DFT results

At the r2SCAN level, lithium gallium oxide [P3_121] shows a density of 4.34 g cm⁻³, a signed distance to the hull of all other phases (positive above) of 104 meV atom⁻¹ and a cohesive energy (E_coh) of 4.64 eV atom⁻¹. Experimentally, LiGaO2 (orthorhombic, Pna21) has a density of 4.17 g/cm³ (single crystal).
At the r2SCAN+rVV10 level, sodium azide [R-3m] (+1.6% (0001) biaxial strain, out-of-plane dimension fixed) shows a strain-induced change in total energy of 1.139 meV atom⁻¹ and an average in-plane stress (tensile positive) of 0.869 GPa.
At the r2SCAN+rVV10 level, RbAgHg2I6 [P1] shows a density of 5.72 g cm⁻³, a signed distance to the hull of all other phases (positive above) of 12 meV atom⁻¹ and a cohesive energy (E_coh) of 2.01 eV atom⁻¹.
At the r2SCAN+U level, FeMnO2 [Pnma] shows a density of 4.83 g cm⁻³ and a signed distance to the hull of all other phases (positive above) of 48 meV atom⁻¹.
At the r2SCAN level, ZrCo3BeB [P6/mmm] shows a formation enthalpy of -0.37 eV atom⁻¹.
At the PW91 level, gamma-NOTa(100) (6.2 Å thick) (remark: doubtful: it includes the strain energy of another functional's geometry) shows a surface energy σ of 0.68 J/m^2.
According to r2SCAN with the coupling to phonons, Li3Ga2 [R-3m] has a γ (r2SCAN) of 2.86 mJ/(mol K²).
According to HSE06@PBE, cotunnite-type lead difluoride(010) (9.6 Å thick) has a theoretical VBM–CBM gap of 5.53 eV. Experimentally, bulk PbF2 (cubic, Fm-3m) has a band gap of 5.0 eV.
According to PW91, B6Co21Fe2 [Fm-3m] has a density of states within about 0.4 eV of the Fermi energy of 1.055 states/eV per atom, a spin polarisation near the Fermi level of -48.08 % and a max. atomic spin moment m_s of 2.757 Bohr magnetons.
At the r2SCAN level, Ni5PtZn2 [P-4m2] shows a formation enthalpy of -0.18 eV atom⁻¹.
At the HSE06@PBE level, defect chalcopyrite cadmium gallium sulfide [I-4] shows a theoretical direct gap E_g,dir of 3.272 eV. As measured, it has a smallest direct gap of 3.25 eV (thiogallate, 300 K, forbidden transition, optical).
At the r2SCAN level, Li2S2Ti [P-3m1] (remark: the magnetic order is undecided) shows a max. atomic moment of 1.38 Bohr magnetons and a μ_0M_s of 0.00 T.
According to PET-OMAD-S (machine-learned potential), ordered In0.5Al0.5N [R3m] has an incompressibility of 158 GPa.
At the r2SCAN+rVV10 level, Cs2TaTlPo4 [I-42m] shows a density of 6.98 g cm⁻³, a signed distance to the hull of all other phases (positive above) of 13 meV atom⁻¹ and a cohesive energy (E_coh) of 3.32 eV atom⁻¹.
At the GFN1-xTB (tight binding) level, zinc-blende boron monophosphide (uniaxial strain ∥ [111]: +2%, transverse dimensions constant) shows a strain-induced change in total energy of 5.417 meV atom⁻¹ and a uniaxial stress (+ tensile, − compressive) of 7.122 GPa.
At the HSE06 level, HgAu2S2 [C2/c] shows a theoretical smallest direct gap of 1.43 eV.
At the r2SCAN, from the Fermi surface level, Ga2Pd3Sr [P6/mmm] shows a mean plasma energy ħω_p of 4.88 eV.
At the PBE level, YOs3B2 [P6/mmm] shows a density of 13.97 g cm⁻³, a signed distance to the hull of all other phases (positive above) of 60 meV atom⁻¹, a cohesive energy (E_coh) of 7.31 eV atom⁻¹ and a DOS(E_F) of 0.48 per eV per atom.
At the r2SCAN+rVV10 level, K2Li4O3 [I4/mmm] shows a net spin moment of 0.00 μ_B/atom.
At the r2SCAN level, CsTaWN4 [P63] (temperature: 300) shows a κ_L along the highest-κ direction at 300 K (r2SCAN, BTE) of 1.95 W/m-K, a lowest principal lattice thermal conductivity at 300 K from the phonon Boltzmann equation with r2SCAN force constants of 1.18 W/m-K, a highest-to-lowest directional ratio of lattice thermal conductivity κ_l at 300 K obtained by solving the BTE with r2SCAN force constants of 1.65, a r2SCAN-BTE orientationally averaged lattice thermal conductivity at 300 K in the isotopically pure limit of 1.44 W/m-K, a mean relative phonon linewidth at 300 K (r2SCAN) of 6.7 % and a wave-like tunneling fraction of the lattice thermal conductivity at 300 K calculated with r2SCAN of 27 %.
According to optB88-vdW, CuMgPdSn [F-43m] has a formation enthalpy of -0.36 eV atom⁻¹.
According to r2SCAN+rVV10, GeSc2Te [R-3m] has a formation enthalpy of -1.20 eV atom⁻¹.
According to PBE, rock-salt calcium sulphide [Fm-3m] (4 GPa) has a hole effective mass m_h* harmonically averaged over directions of 0.484 m0, a G_VRH of 45.01 GPa, a VRH Young's modulus of 112.0 GPa, an elastic tensor component C11 of 163.2 GPa and an elastic tensor component C12 of 28.08 GPa.
According to PBEsol, rock-salt BaSe [Fm-3m] (-2% uniaxial strain along [111]) (remark: without LO-TO splitting) has a highest-frequency Γ mode without LO–TO splitting of 110 1/cm. In the lab, unstrained BaSe (Fm-3m) shows a highest zone-centre phonon of 100 cm⁻¹ (infrared reflection TO mode).